At the r²SCAN+rVV10 level, Ta2Ag2Se5 (space group #11) shows a mean atomic volume of 22.7 Å³/atom. According to r²SCAN, La2Rh3PdGe4 (space group P-4m2) has a mean atomic volume of 18.8 Å³/atom. According to r²SCAN, alpha2-ZnAu3 has a mean atomic volume of 16.6 Å³/atom. In experiments on ZnAu3 (Cmce), the volume is 16.26 Å³/atom (diffraction). According to r²SCAN, titanium dioxide (TiO2) (space group #12) has a mean atomic volume of 13.0 Å³/atom. As measured, TiO2 (P42/mnm) has a volume of 10.41 Å³/atom (diffraction).